First-principles data

| Formula | Space group | System | Theory | Remark | Result | observed |
|---|---|---|---|---|---|---|
| monoclinic NiCu₃ | P2/m, #10 | - | r²SCAN | elastically unstable | elastic constant (C11) 339 GPa; elastic constant (C12) 84.7 GPa; elastic constant (C13) 110 GPa; elastic constant (C22) 316 GPa; elastic constant (C23) 130 GPa; elastic constant (C33) 295 GPa | - |
| orthorhombic Sc₂NiB₆ | Pbam, #55 | - | r²SCAN | - | electrons per atom (filled shells, Sc 3d) 1.8; band centre from the Fermi level (filled shells, Sc 3d) -3.32 eV; electrons per atom (filled shells, Ni 3d) 8.6; band centre from the Fermi level (filled shells, Ni 3d) -2.94 eV; electrons per atom (filled shells, B 2p) 2.6; band centre from the Fermi level (filled shells, B 2p) -4.59 eV | - |
| Ba3Au2In | P4/mmm | - | r²SCAN | - | bulk modulus 31 GPa | - |
| Pnnm RuAs2(010) on Pmc21 AlInN2(100) [wurtzite (11-20)] | - | - | r²SCAN+rVV10 with HSE06 band edges | - | valence offset (film less substrate) 1.15 eV; conduction offset (film less substrate) -0.37 eV | - |
| tetragonal NiRh₄ZnIn₂ | P4/mmm, #123 | - | r²SCAN | - | electrons per atom (filled shells, Ni 3d) 8.6; band centre from the Fermi level (filled shells, Ni 3d) -2.37 eV; electrons per atom (filled shells, Rh 4d) 8.5; band centre from the Fermi level (filled shells, Rh 4d) -2.34 eV; electrons per atom (filled shells, Zn 3d) 10; band centre from the Fermi level (filled shells, Zn 3d) -7.10 eV | - |
| CsNa2BiCl6 | R3 | - | r²SCAN+rVV10 | - | energy above hull 35 meV/atom; cohesive energy 3.18 eV/atom; density 3.42 g/cm³; formation energy with spin-orbit coupling -1.786 eV/atom | - |
| trigonal SrCu₂GeS₄ | P3₂21, #154 | at 300 K | r²SCAN | - | median free path (heat carriers) 51 nm; median speed (heat carriers) 2.5 km/s; median lifetime (heat carriers) 14 ps | - |
| cubic ScTiRu₂ | Fm-3m, #225 | - | r²SCAN | - | states at the Fermi level 0.50 per eV per atom | - |
| hexagonal Zr₃₅Al | P-6m2, #187 | no spin | r²SCAN | - | volume 23 Å³ per atom | - |
| 2H-WTe2 | P63/mmc | Sb substituting for Te, 1 in 16 | r²SCAN+rVV10 | - | substitution energy 1.3 eV | - |
| Mg2Be4CO4 | I4/mmm | - | r²SCAN | - | bulk modulus 136 GPa | - |
| monoclinic KWF₅ | C2/c, #15 | - | r²SCAN+U | - | electron density of states mass 22 m_e; effective density of conduction states at 300 K 2.6e+21 per cm³; distance to the next conduction band of its spin 0.97 eV; hole density of states mass 33 m_e; effective density of valence states at 300 K 4.8e+21 per cm³; distance to the next valence band of its spin 0.27 eV | - |
| orthorhombic InGa₂AlAs₄ | Amm2, #38 | -1% uniaxial strain along [100] | r²SCAN | without LO-TO splitting | highest zone-center phonon frequency 355 cm⁻¹ | - |
| hexagonal CeHS | P6₃/mmc, #194 | - | r²SCAN shifted to the HSE06 gap | - | calculated onset above band gap 0.01 eV; onset of direct absorption at 10 per μm 2.48 eV; direct absorption at 589 nm 1.7 per μm; efficiency of an ideal solar cell 0.5 μm thick by direct absorption 19.9 % | - |
| scheelite-type CaMoO₄ | - | +2% biaxial strain in the (001) plane, other dimensions held | r²SCAN | - | calculated smallest direct gap 3.836 eV | unstrained CaMoO4 (I41/a): band gap 4.76 eV (single crystal, optical absorption edge) |
| orthorhombic HfO₂ | Pca2₁, #29 | F_O-V_Hf | r²SCAN | F_O–v_Hf(-5) may not be converged; F_O–v_Hf can rearrange into a lower defect | metastable transition level above valence band (-4/-5) 5.17 eV | - |
| cubic ScRhZn₄ | F-43m, #216 | -1.2% uniaxial strain along [001] | r²SCAN | doubtful | mean electronic relative permittivity 27.10; long-wavelength refractive index (mean over directions) 5.206 | - |
| monoclinic Mg₄Sc₃Si₈O₂₄ | P2, #3 | - | r²SCAN | - | net magnetic moment 0.0 μB per atom | - |
| tetragonal Ti₃Rh₂Au | P4/mmm, #123 | - | r²SCAN | - | site moments (Rh) 0.04 μB; site moments (Au) 0.05 μB | - |
| orthorhombic Ba₂GaBiSb | Pmmn, #59 | - | r²SCAN+rVV10 | - | reflectance (450 nm) 34 %; reflectance (550 nm) 34 %; reflectance (633 nm) 37 %; reflectance (650 nm) 37 % | - |
| hexagonal La₃FeAlS₇ | P6₃, #173 | - | r²SCAN | - | energy above hull 0.0 meV/atom; cohesive energy 5.36 eV/atom; density 4.39 g/cm³ | - |
| BeZn3Se2STe | Cm | - | mTASK | - | mean electron effective mass 0.25 electron masses | - |
| GaSbO4 | C2/m | - | SCAN | doubtful | hole mass (harmonic mean over directions) 6.229 m_e | - |
| orthorhombic La₄CuSi₃ | Pmm2, #25 | - | r²SCAN | - | Curie temperature 180 K; mean field temperature 242 K; Curie Weiss temperature 135 K; magnon bandwidth 433 meV | - |